compound, space group, system, theory, remark, result, experiment
chalcopyrite ZGP, "I-42d, tetragonal", "P_Ge, optimal growth conditions for forming the defect", r2SCAN with HSE06 band edges, -, midgap formation energy 0.85 eV, -
In2Al4As5Sb, "P3m1, trigonal", -, DFT (LDA), doubtful: it includes the strain energy of another functional's geometry, ΔHf -0.3 eV per atom, -
stannous bromide, "Pnma, orthorhombic", under uniaxial strain of -1.5% in the [001] direction, DD-r2SCANH, -, calculated Eg (direct) 3.627 eV, "unstrained SnBr2 (Pnma): band gap = 3.4 eV (powder, 300 K, diffuse reflectance)"
silver scandium fluoride Ag5ScF8, "C2, monoclinic", -, DFT (r2SCAN), -, electric field gradient Vzz at Sc -1.14 ×10²¹ V/m²; η of the EFG at Sc 0.49; Sc NQCC (absolute value) 6.04 MHz; highest nuclear quadrupole resonance frequency of scandium 1.26 MHz, -
rubidium calcium chloride Rb4Ca3Cl10, "I4/mmm, tetragonal", -, r2SCAN+rVV10, -, E_hull 21 meV/atom; cohesive energy 3.94 eV per atom; ρ_calc 2.56 g/cm³, -
RuZn2, I41/amd, -, DFT (r2SCAN), -, average QTAIM charge of Ru -0.40 e; average QTAIM charge of Zn 0.20 e, -
Sr5CaAl2O8F2, "Fmm2, orthorhombic", V_F, r2SCAN with HSE06 band edges, -, charge-state transition level (+/0) referenced to the VBM 3.49 eV; charge-state transition level (+/0) under the CBM 2.50 eV; charge-state transition level (0/-) referenced to the VBM 4.82 eV; charge-state transition level (0/-) under the CBM 1.18 eV, -
"Hf5Si3 on Si(110), with segregated P", -, -, DFT (r2SCAN), -, interface energy E_int 0.73 J/m^2, -